Calculated properties

tetragonal Tb3HgTl2 [P4/mmm] | a learned potential, quasi-harmonic to first order, at constant pressure, on a structure that the potential relaxed and DFT didn't | heat capacity at constant pressure at 300 K by a learned potential 151.2 J/(mol K)
B3 zinc(II) oxide (ZnO) | PET-OMAD-S (machine-learned potential) | mean linear thermal expansion coefficient at 300 K 3.398 10⁻⁶/K | mean Grüneisen parameter at 300 K 0.513 | heat capacity at constant pressure at 300 K 40.46 J/(mol K) | entropy at 298.15 K 45.74 J/(mol K); vs measured: ZnO (P63mc): linear thermal expansion coefficient 3 10⁻⁶/K (ceramic, 298 K, 0.5% porosity), standard entropy 10.4 cal/(mol K) (298 K, heat capacity integration); ZnO (wurtzite, P63mc): heat capacity 40.2 J/(mol K) (298 K); ZnO (zincite, P63mc): Grüneisen parameter 0.814 (298 K)
cubic CoSeS [P213], double counting: fixed, kelvin: 600 | PBEsol+DMFT at 600 K with a fixed double counting | magnetic ions' share of the states at the poorer edge of the gap by DMFT, taken as 0 if there is no gap or a wide band sets it 0.0 % | electronic heat capacity coefficient by DMFT 19.5 mJ/(mol K²)
cubic Al4P3N [P-43m] | PET-OMAD-S (machine-learned potential) | mean linear thermal expansion coefficient at 300 K 2.817 10⁻⁶/K | mean Grüneisen parameter at 300 K 0.454 | heat capacity at constant pressure at 300 K 158.88 J/(mol K) | entropy at 298.15 K 152.00 J/(mol K)
cubic ZrNi2Sn [Fm-3m] | GGA-PBEsol | lowest optical phonon at the zone centre (negative if imaginary) 105.9 cm⁻¹ | mean linear thermal expansion coefficient at 300 K 13.75 10⁻⁶/K | mean Grüneisen parameter at 300 K 2.544 | heat capacity at constant pressure at 300 K 100.44 J/(mol K) | entropy at 298.15 K 154.40 J/(mol K)
In3AlSb4 [P-4m2] | PET-OMAD-S (machine-learned potential) | lowest optical phonon at the zone centre (negative if imaginary) 39.51 cm⁻¹ | mean linear thermal expansion coefficient at 300 K 4.321 10⁻⁶/K | mean Grüneisen parameter at 300 K 0.475 | heat capacity at constant pressure at 300 K 191.28 J/(mol K) | entropy at 298.15 K 332.00 J/(mol K)
monoclinic Na5C2H3Cl5 [P2/m] | a learned potential, harmonic, on a structure that the potential relaxed and DFT didn't | ratio of the lowest phonon gap's upper edge to its lower (1 if there is no gap) by a learned potential 1.01 | zero-point energy by a learned potential 102.9 meV per atom | vibrational entropy at 298 K by a learned potential 368 J/(mol K)
monoclinic aluminium orthoborate (AlBO3) [P21/c], temperature: 300 | PET-MAD, anharmonic (SCPH), at 300 K, on a structure that the potential relaxed and DFT didn't | volume at 300 K by SCPH in a learned potential 7.82 Å³ per atom | vibrational entropy at 300 K by SCPH in a learned potential 42.5 J/(mol K); vs measured: AlBO3 (R-3c): volume 7.91 Å³/atom (diffraction)
hexagonal caesium germanium iodide (CsGeI3) [P63/mmc], temperature: 300 | PET-OMAD, anharmonic (SCPH), at 300 K (on a structure that the potential relaxed and DFT didn't) | volume at 300 K by SCPH in a learned potential 42.43 Å³ per atom | vibrational entropy at 300 K by SCPH in a learned potential 291.5 J/(mol K); vs measured: CsGeI3 (R3m): volume 42.79 Å³/atom (293 K, diffraction)
cubic strontium difluoride (SrF2), under 12 GPa | PET-OMAD-S (machine-learned potential) | lowest optical phonon at the zone centre (negative if imaginary) 286.0 cm⁻¹ | mean linear thermal expansion coefficient at 300 K 9.232 10⁻⁶/K | mean Grüneisen parameter at 300 K 1.367 | heat capacity at constant pressure at 300 K 65.67 J/(mol K) | entropy at 298.15 K 69.96 J/(mol K); vs measured: SrF2 (Fm-3m) at ambient pressure: Grüneisen parameter 1.62 (298 K, from thermal expansion, thermal and elastic data), heat capacity 69.9 J/(mol K) (polycrystal, cast), standard entropy 82.1 J/(mol K) (298 K); SrF2 (fluorite, Fm-3m) at ambient pressure: linear thermal expansion coefficient 18 10⁻⁶/K (300 K)
MgPd6SnB [F-43m] | r2SCAN, quasi-harmonic to first order, at constant pressure, with the electrons' part, if any | heat capacity at constant pressure at 300 K by r2SCAN 215.1 J/(mol K)
tetragonal RbAgSe [P4/nmm], element: Ag | PBEsol, harmonic, at constant volume | harmonic heat capacity at 298 K by PBEsol 73.5 J/(mol K)
hexagonal close-packed ruthenium metal (Ru), under 9 GPa | GGA-PBEsol | lowest optical phonon at the zone centre (negative if imaginary) 203.3 cm⁻¹ | mean linear thermal expansion coefficient at 300 K 5.064 10⁻⁶/K | thermal expansion coefficient across the c axis at 300 K 4.541 10⁻⁶/K | thermal expansion coefficient along the c axis at 300 K 6.110 10⁻⁶/K | mean Grüneisen parameter at 300 K 2.009 | heat capacity at constant pressure at 300 K 23.51 J/(mol K); vs measured: Ru (P63/mmc) at ambient pressure: linear thermal expansion coefficient 6.4 10⁻⁶/K (298 K), linear thermal expansion coefficient 8.6 10⁻⁶/K (along c, 293 K); Ru (hcp, P63/mmc) at ambient pressure: linear thermal expansion coefficient 6.7 10⁻⁶/K (in the basal plane, 300 K), heat capacity 24.2 J/(mol K) (293 K)
rhombohedral Sc2ON [R-3m], element: Sc | PBEsol, harmonic | ratio of the lowest phonon gap's upper edge to its lower (1 if there is no gap) by PBEsol 1.03 | zero-point energy by PBEsol 67.0 meV per atom | vibrational entropy at 298 K by PBEsol 63.2 J/(mol K) | mean frequency of Sc's vibrations by PBEsol 276 cm⁻¹ | mean force constant of Sc by PBEsol 216 N/m | root-mean-square displacement of Sc along one axis at 0 K by PBEsol 0.0385 Å
diamond cubic Si [Fd-3m] | PET-OMAD-S (machine-learned potential) | mean linear thermal expansion coefficient at 300 K 2.073 10⁻⁶/K | mean Grüneisen parameter at 300 K 0.329 | heat capacity at constant pressure at 300 K 20.10 J/(mol K) | entropy at 298.15 K 20.08 J/(mol K); vs measured: linear thermal expansion coefficient 2.6 10⁻⁶/K (300 K), Grüneisen parameter 0.45 (298 K), heat capacity 20 J/(mol K) (300 K), standard entropy 4.5 cal/(mol K) (cubic)
tetragonal NaMgSb [P4/nmm] | PET-OMAD-S (machine-learned potential) | mean linear thermal expansion coefficient at 300 K 28.09 10⁻⁶/K | mean Grüneisen parameter at 300 K 1.558 | heat capacity at constant pressure at 300 K 74.28 J/(mol K) | entropy at 298.15 K 115.14 J/(mol K)